First-principles data

rock-salt magnesium selenide (space group Fm-3m) by DFT (LDA) → average ε∞ 6.742, static refractive index n(0) averaged over directions 2.596, ne − no 0.000 [observed: electronic permittivity 5.9 (rock salt), refractive index 2.44 (rock salt, at 589 nm)]
Sr2Pd4CuGe3 (space group C222), Fe substituting for Pd (site 2 of 3), sublattice concentration 1/12 by DFT-PBEsol → density of electronic states g(E) within roughly 0.4 eV on either side of the Fermi level 0.525 states/eV per atom, spin polarization around the Fermi energy 0.10 %, total magnetic moment per cell 1.719 μ_B, maximum local spin moment 1.784 μ_B
gallium telluride (space group R3m) by r2SCAN+rVV10 → volumetric mass density 5.40 g cm⁻³, energy relative to the most stable decomposition products -83 meV per atom, E_coh 3.18 eV/atom [observed: GaTe (monoclinic, C2/m): density 5.44 g/cm³]
orthorhombic CaSnO3(100)/orthorhombic HfGeTe4(010) heterojunction by r2SCAN+rVV10 with HSE06 band edges → Ev(CaSnO3) - Ev(HfGeTe4) -3.51 eV, Ec(CaSnO3) - Ec(HfGeTe4) 0.04 eV
BiNiAtO6 (space group P-31c) by DFT-HSE06 → size of the largest magnetic moment inside any nickel atomic sphere 1.71 μ_B
BaPdSi2 (space group Pmmn), (001) facet, Ba termination above 2 Si by DFT-r2SCAN → mean in-plane tensile surface stress 0.5 N/m
CdHCl (space group P21/c) by DFT-r2SCAN → conduction-band density-of-states effective mass 0.35 m0, electron effective density of states (Nc) at room temperature 5.3e+18 per cm³, energy separation to the next conduction band 0.95 eV, hole effective mass 1.0 m0, mh* (DOS) 1.7 m0, Nv at room temperature 5.8e+19 per cm³
non-crystalline Mg-Si-La-O-N (cation ratio Mg:Si:La = 49:43:8, N/(N+O) = 0.08) by a learned potential → specific mass 3.147 g cm⁻³, number density 79.557 atoms/nm³, average coordination number of the cations 4.675
RbK2AgF6 (space group P21/c) by DFT-r2SCAN → E_coh 3.38 eV/atom, volumetric mass density 3.49 g cm⁻³
Ca2Cu5Si3 (space group Ibam) by DFT-r2SCAN → Ca 3d partial density of states at the Fermi level per eV per Ca atom 0.35, Cu 3d partial density of states at the Fermi level per eV per Cu atom 0.12, Si 3p partial density of states at the Fermi level per eV per Si atom 0.49
ordered Hf0.5Zr0.5N (space group P-6m2), (11-20) facet, 6.3 Å slab by DFT-r2SCAN → average nearest-neighbour interatomic distance 2.123 Å, film thickness (nucleus to nucleus) 4.740 Å, shortest interatomic distance d_min 2.057 Å
Heusler Ni2MnSn (space group Fm-3m) by DFT-PBE → net magnetic moment μ 1.0 Bohr magnetons per atom [observed: saturation moment per atom 1.01 μB (Heusler, 10 K)]
LiAl(CN2)2 (space group Pbcn) by DFT-r2SCAN → low-frequency dielectric constant 10
RhSbTe (space group P213), T/K = 300 by DFT-r2SCAN → frequency at 50% cumulative lattice thermal conductivity for 100 nm grains 85 cm^-1, frequency at 90% cumulative lattice thermal conductivity for 100 nm grains 161 cm^-1
ordered GaP0.625As0.375 (space group P3m1), Al substituting for Ga (site 2 of 8), sublattice concentration 1/24 by DFT-HSE06 (remark: doubtful: it includes the strain energy of another functional's geometry) → substitution energy E_sub -0.4 eV
Ti2Ir2BiAs (space group Pm), Bi vacancy defect, at (0.49, 0, 0.01), Wyckoff 1a by r2SCAN with HSE06 band edges → unpaired electron count at charge +1 0.00, unpaired electron count at charge 0 1, unpaired electron count at charge -3 2
Ca2CoF6 (space group P21/c) by r2SCAN+U and HSE06 → low-frequency dielectric constant 7
K2ThNpO6 (space group Fm-3m) by DFT-r2SCAN → calculated minimum vertical gap between the valence and conduction bands 2.23 eV, calculated Eg (with SOC) 1.91 eV
Ir3ZnGa2 (space group P4/mmm), Ni substituting for Zn, sublattice concentration 1/4 by PET-OMat-S (machine-learned potential) → substitution energy E_sub 0.9 eV
Ba4MnFeNbSbO12 (space group P42mc) by DFT-HSE06 → calculated energy gap 2.6 eV
manganese(II,III) oxide (space group I41/amd) by RPBE (remark: in its own antiferromagnetic order) → net magnetic moment μ 0.0 Bohr magnetons per atom [observed: saturation moment per atom 0.267 μB (in a field of 10 kOe)]
Pb3FeF9·H2O (space group P-1) by r2SCAN+U → volume 13 Å^3/atom [observed: volume 13.47 Å³/atom (293 K, diffraction)]